[vdW-DF2] Ag2In3 (P-3m1, No. 164) (remark: without LO-TO splitting): highest optical phonon frequency at Γ = 95 1/cm
[rVV10] SnS2 (R-3m), +0.8% biaxial strain in the (0001) plane (remark: without LO-TO splitting): highest optical phonon frequency at Γ = 324 1/cm; vs expt.: unstrained SnS2 (P-3m1): highest zone-centre phonon 339 cm⁻¹ (single crystal, room-temperature far-infrared reflectivity)
[r2SCAN+rVV10] Ba3BiP (Pnma, No. 62) (remark: without LO-TO splitting): highest optical phonon frequency at Γ = 240 1/cm
[PBEsol] Zr6CO5 (P4/mmm, No. 123) (remark: without LO-TO splitting): highest optical phonon frequency at Γ = 678 1/cm
[SevenNet-0 (machine-learned potential)] PtNi7Ge4 (P-3m1, No. 164) (remark: without LO-TO splitting): highest optical phonon frequency at Γ = 251 1/cm
[PBEsol] Ba2Nb2O7 (C2/m, No. 12), under 12 GPa (remark: without LO-TO splitting): highest optical phonon frequency at Γ = 834 1/cm
[r2SCAN] orthorhombic zinc silicon nitride, ε_biax = -1% in the (001) plane (remark: without LO-TO splitting): highest optical phonon frequency at Γ = 956 1/cm
[MACE-MPA-0 (machine-learned potential)] Ti2AuAl (I4/mmm, No. 139) (remark: without LO-TO splitting): highest optical phonon frequency at Γ = 270 1/cm
[rVV10] HfSn2Te6 (P-3m1, No. 164), ε_biax = -1% in the (0001) plane (remark: without LO-TO splitting): highest optical phonon frequency at Γ = 163 1/cm
[r2SCAN+rVV10] ZnGa2Te2S2 (P1, No. 1) (remark: without LO-TO splitting): highest optical phonon frequency at Γ = 333 1/cm
[MACE-MPA-0 (machine-learned potential)] LaZrCo2Sn2 (P-3m1, No. 164), at the lattice parameters of LaZrCo2Ge2 (remark: without LO-TO splitting): highest optical phonon frequency at Γ = 231 1/cm
[r2SCAN+D3(BJ)] C10H2F4O2S (P-1, No. 2), under 1 GPa (remark: without LO-TO splitting): highest optical phonon frequency at Γ = 3293 1/cm
[PBEsol] ordered Mg0.25Zn0.75Te (P-4m2, No. 115) (remark: without LO-TO splitting): highest optical phonon frequency at Γ = 291 1/cm
[HSEsol] AgNi2Ga (P4/mmm, No. 123) (remark: without LO-TO splitting): highest optical phonon frequency at Γ = 263 1/cm
[r2SCAN+U] MnInCrO4 (Imma, No. 74) (remark: without LO-TO splitting): highest optical phonon frequency at Γ = 632 1/cm
[EAM (force field)] NiAu3Al8 (Pm-3m, No. 221) (remark: without LO-TO splitting): highest optical phonon frequency at Γ = 260 1/cm
[r2SCAN+rVV10] germanium ditelluride (I-42d, No. 122) (remark: without LO-TO splitting): highest optical phonon frequency at Γ = 238 1/cm
[vdW-DF] Au5AgSb (P4/mmm, No. 123) (remark: without LO-TO splitting): highest optical phonon frequency at Γ = 146 1/cm
[r2SCAN] CsBe4As3 (P4/mmm, No. 123) (remark: without LO-TO splitting): highest optical phonon frequency at Γ = 555 1/cm
[LC-ωPBE+SOC] RbMg4Sb3 (P4/mmm, No. 123), under 4 GPa (remark: without LO-TO splitting): highest optical phonon frequency at Γ = 316 1/cm
[r2SCAN] InAl5As3Sb3 (P3m1, No. 156), ε_biax = -1.5% in the (11-20) plane (remark: without LO-TO splitting): highest optical phonon frequency at Γ = 382 1/cm
[WC] Mg2SnTe4 (I-42m) (remark: without LO-TO splitting): highest optical phonon frequency at Γ = 278 1/cm
[r2SCAN] ordered Mg0.5Cd0.5S (I-42d, No. 122) (remark: without LO-TO splitting): highest optical phonon frequency at Γ = 350 1/cm
[PBEsol] BaTiP2O8 (P-3m1) (remark: without LO-TO splitting): highest optical phonon frequency at Γ = 1175 1/cm
[r2SCAN] ordered ZnGe0.5Si0.5As2 (I-4, No. 82) (remark: without LO-TO splitting): highest optical phonon frequency at Γ = 384 1/cm
[r2SCAN] Ca2LaTaO6 (C2/m) (remark: has imaginary modes; without LO-TO splitting): highest optical phonon frequency at Γ = 774 1/cm
[HSE12] Mg2CaBN3 (P6_3/mmc, No. 194) (remark: without LO-TO splitting): highest optical phonon frequency at Γ = 1847 1/cm
[GFN1-xTB (tight binding)] BC8 elemental silicon, under 4 GPa (remark: without LO-TO splitting): highest optical phonon frequency at Γ = 437 1/cm; vs expt.: Si (Fd-3m) at ambient pressure: highest zone-centre phonon 520 cm⁻¹ (Raman scattering)
[PBEsol] Hg2Zn3S3Te2 (R3m) (remark: without LO-TO splitting): highest optical phonon frequency at Γ = 317 1/cm
[HSE12] MgScTa (P3m1, No. 156) (remark: without LO-TO splitting): highest optical phonon frequency at Γ = 270 1/cm
[MACE-MPA-0 (machine-learned potential)] Co3Pt4Cu (P4/mmm, No. 123) (remark: without LO-TO splitting): highest optical phonon frequency at Γ = 224 1/cm
[LDA] Y3Tl (Pm-3m), -0.75% biaxial strain in the (111) plane (remark: without LO-TO splitting): highest optical phonon frequency at Γ = 183 1/cm